crystal, space group, case, lab value, theory, remark, result
ThSiO4, P21/c, -, -, r2SCAN+rVV10, -, net spin moment 0.00 μ_B/atom
HfNiPd, I4mm, -, -, r2SCAN, -, Bader partial charge averaged over Hf sites 1.64 e; Bader partial charge averaged over Ni sites -0.66 e; Bader partial charge averaged over Pd sites -0.97 e
PrAu3Al7, "R-3c, #167", -, -, r2SCAN, -, mean interband ε″ (800–2500 nm) 26
ZnGa2Sn, "Cmcm, #63", -, -, r2SCAN, -, principal EFG component Vzz at the Zn site 1.24 ×10²¹ V/m²; asymmetry parameter of the electric field gradient at Zn 0.47; Zn NQCC (absolute value) 3.66 MHz; highest Zn NQR frequency 1.06 MHz; principal EFG component Vzz at the Ga site -2.99 ×10²¹ V/m²; asymmetry parameter of the electric field gradient at Ga 0.41
RbHg2InTe4, "I222, #23", -, -, r2SCAN+rVV10 shifted to the HSE06 gap, -, calculated onset energy in excess of the band gap Eg 0.22 eV; photon energy at which the direct absorption coefficient reaches 10 μm⁻¹ 2.57 eV; α_dir(589 nm) 0.69 per μm; maximum theoretical PV efficiency for a 0.5-micrometer-thick absorber (direct absorption only) 17.3 %
Ca3N2(211), "Ia-3, #206", "terminated by a half-occupied layer of Ca2N2, with CaN beneath", -, r2SCAN, -, electron work function 2.47 eV
CoO, F-43m, spins parallel, "CoO (rock salt, Fm-3m): ordered moment = 3.8 μB (for Co)", r2SCAN+SOC, -, electronic DOS in a window of about ±0.4 eV centered on the Fermi energy 0.622 states/eV per atom; largest atomic spin magnetic moment 2.499 μB; largest orbital moment magnitude on any atom 0.082 μB
C14H8ClNO2, "P212121, #19", at 4.5 gigapascals, "C14H8ClNO2 (P212121) at ambient pressure: volume = 10.99 Å³/atom (294 K, diffraction)", rVV10, -, V/N 8.7 Å3/atom
Al2Se3, Cc, at 300 K, -, r2SCAN+rVV10, -, a-axis κph within one 100 nm crystallite 4.0 W m⁻¹ K⁻¹; κL along b in a single 100 nm grain 3.3 W m⁻¹ K⁻¹; lattice thermal conductivity κL of an individual 100 nm crystallite along the c axis 4.5 W m⁻¹ K⁻¹
AgMoO2(PO4), "P21/c, #14", "O-site N (NO), 4e Wyckoff site, (x, y, z) = (0.04, 0.16, 0.76)", -, r2SCAN with HSE06 band edges, -, number of unpaired electrons in the 0 charge state 1; number of unpaired electrons in the -1 charge state 0.00
SrSeO3(100), "Pnma, #62", 18.7 Å thick layer, -, r2SCAN+D3(BJ)-ATM, -, conduction band minimum below the vacuum level 1.58 eV
K2Na4Co2O5, "P42/mnm, #136", -, -, r2SCAN+U, -, E above hull 0.0 meV/atom; ρ 3.00 g/cm³
MoSi2-type OsAl2, -, -, -, r2SCAN, -, electron polaron coupling constant α 0.449; polaron binding energy E_pol (electron) 20 meV; electron effective mass including polaronic renormalisation 0.71 m₀; valence-band Fröhlich constant 0.280; polaron binding energy for holes 13 meV; polaron-renormalised hole mass 0.24 m₀
La2NiInO6, "P21/c, #14", -, -, r2SCAN+U shifted to the HSE06 gap, -, index of refraction at 589 nm for light polarized 51° from the c-axis 2.38; nb(589 nm) 2.69; index of refraction at 589 nm along a principal axis tilted 19° from a 2.84
NaBeSb, "P63/mmc, #194", n-type conduction, -, HSE06 + spin-orbit coupling, -, max. power factor/τ (T = 600 K) 74 ×10¹⁰ W/(m K² s); max. power factor/τ (T = 900 K) 120 ×10¹⁰ W/(m K² s)
SbN2SeS, "C2/m, #12", -, -, PBEsol+D3(BJ), -, V/N 22.4 Å3/atom
Cu3AgIn, "Cm, #8", at 10 gigapascals, -, r2SCAN, -, maximum distance from Cu to its first-shell neighbors 2.946 Å; relative volume change -6.688 %
RaNb2O3(PO4)2, "R-3c, #167", -, -, HSE06, -, ΔEf -2.74 eV atom⁻¹
Sr4AsP2, "I-42d, #122", -, -, r2SCAN+rVV10, -, K0 44 GPa
MgCdSi2P4, I-4, -, -, r2SCAN, without LO-TO splitting, ω_max(Γ) 479 cm-1
AlVO4(011), "F-43m, #216", -, -, r2SCAN, -, γ_surf 0.82 J m⁻²
VPS3, Pnnm, -, -, derived from the RPA on the spins' coupling (on r2SCAN+U's orbitals), -, RPA energy of the ferromagnetic state relative to the most stable antiparallel order 99 meV per magnetic atom
Rh4NiCu, "P3m1, #156", -, -, LDA, -, net spin moment 0.21 μ_B/atom
BaO-ended BaZrO3(001)–Ir(001) interface, -, -, -, r2SCAN+rVV10 with HSE06 band edges, -, barrier height ΦBn 1.77 eV